* gamma-InSe in R3m, -1.2% biaxial strain in the (10-10) plane: HSE06+D3 theoretical band gap 1.2 eV; vs experiment: unstrained InSe (R3m): band gap = 1.26 eV (300 K, Photoluminescence)
* monoclinic InVO4 in C2/m: r2SCAN (remark: without LO-TO splitting) highest zone-center phonon 975 cm⁻¹; vs experiment: InVO4 (Cmcm): highest zone-centre phonon = 918 cm⁻¹ (Raman)
* Li2NaInCl6 in R3, (10-10)-plane biaxial strain: -1.6%: PBEsol theoretical smallest direct gap 3.671 eV
* MgAl2O4 spinel, beryllium atom occupying an aluminum lattice site (BeAl): r2SCAN with HSE06 band edges transition level above valence band (+3/+2) 0.14 eV, transition level below conduction band (+3/+2) 7.04 eV, transition level above valence band (0/-1) 2.33 eV, transition level below conduction band (0/-1) 4.84 eV
* Hf5TiRu4 in P4/mmm: r2SCAN states at the Fermi level 0.48 per eV per atom
* TiSn2O4 in P42/mbc, (001) facet: r2SCAN+rVV10 (remark: about 0.6 eV less on a face of like energy) surface semilocal ionisation energy 5.34 eV, surface semilocal electron affinity 4.13 eV
* NbMn3Pt12 in P4/mmm: r2SCAN elastic constant (C11) 326 GPa, elastic constant (C12) 189 GPa, elastic constant (C13) 190 GPa, elastic constant (C33) 320 GPa, elastic constant (C44) 118 GPa, elastic constant (C66) 118 GPa
* YSc3Ir2 in Pmc21: r2SCAN nearest neighbours (Sc–Ir) 2.64 Å, nearest neighbours (Y–Ir) 2.88 Å
* Er2O2S in P-3m1, free holes: r2SCAN + spin-orbit coupling Seebeck coefficient at 600 K (doping 1e+18 per cm³) 673 μV/K, Seebeck coefficient at 600 K (doping 1e+19 per cm³) 475 μV/K, Seebeck coefficient at 600 K (doping 1e+20 per cm³) 282 μV/K, Seebeck coefficient at 600 K (doping 1e+21 per cm³) 112 μV/K
* RbTi2(PO4)3 in R-3c: HSE06 theoretical band gap 4.5 eV
* ScAsS in P4/nmm: r2SCAN (remark: doubtful) lowest optical phonon at the zone centre (negative if imaginary) -242.2 cm⁻¹
* HfTi2Ni4As4 in Pm: r2SCAN bulk modulus 152 GPa
* CsCd2VCl8 in P-1: r2SCAN+U+rVV10 theoretical band gap 1.6 eV
* Rb2NaRhBr6, thin film exposing the (10-10) face, around 13 Å in thickness, indices relative to the ordered structure's axes, outermost Rb exchanged for Tl: MGGAC electron affinity 4.3 eV
* Ca2Ni4SbAs3 in P-4m2: r2SCAN electrons per atom (filled shells, As 4s) 1.7, band centre from the Fermi level (filled shells, As 4s) -11.70 eV, electrons per atom (filled shells, As 4p) 4.1, band centre from the Fermi level (filled shells, As 4p) -4.04 eV
* Cs2RbBi3Te2SSe3 in P1: r2SCAN density 5.863 g/cm³, mean distance to the nearest neighbour 3.073 Å, lattice constant a 7.631 Å, lattice constant b 7.636 Å, lattice constant c 8.795 Å, mean distance from Cs to its 6 nearest neighbours 3.636 Å
* MgGa2SeS2Te in P1: PBEsol static dielectric constant 10
* FrZnH3 in P21/c: r2SCAN hole mass (along c) 0.82 m_e, hole mass (along b) 1.5 m_e, hole mass (normal to the bc plane) 32 m_e
* orthorhombic HoFeO3: r2SCANh (remark: in its own antiferromagnetic order; 4f moments left out) magnetic moment 0.0 μB per atom; vs experiment: saturation moment per atom = 0.0082 μB (orthoferrite, in a saturating field, weak ferromagnetic moment of canted antiferromagnet)
* SrCa3Si2 in Pmc21, holes: r2SCAN + spin-orbit coupling (remark: The undoped crystal's own electrons and holes change the coefficient by 10 μV/K or more up to 10¹⁸ per cm³ at 600 K and up to 10¹⁹ at 900 K, and the second set's often at heavier doping and lower temperature too. Those values, of which some even have their sign reversed, hang on the gap, and on giving electrons and holes the same relaxation time. r2SCAN usually makes a gap too narrow. HSE06 gives these bands a gap of 0.81 eV) Seebeck coefficient at 600 K (doping 1e+18 per cm³) 584 μV/K, Seebeck coefficient at 600 K (doping 1e+19 per cm³) 432 μV/K, Seebeck coefficient at 600 K (doping 1e+20 per cm³) 244 μV/K, Seebeck coefficient at 600 K (doping 1e+21 per cm³) 95 μV/K
* KSnSb in P63mc, at T = 600 K: r2SCAN+rVV10 lattice thermal conductivity (a) 1.2 W/(m K), lattice thermal conductivity (b) 1.2 W/(m K), lattice thermal conductivity (c) 0.76 W/(m K)
* MnCoIrSn in Pmmm: PBEsol+SOC density of states within about 0.2 eV of the Fermi level 0.673 states/eV per atom, largest spin moment on one atom 3.362 μB, largest orbital moment on one atom, in size 0.066 μB
* PtAl in R-3m: PBEsol volume 15 Å³ per atom
* AgSeS in P2/m: r2SCAN absorption of a small sphere in water (400 to 700 nm) 26 μm²/μm³, absorption of a small sphere in water (700 to 1350 nm) 21 μm²/μm³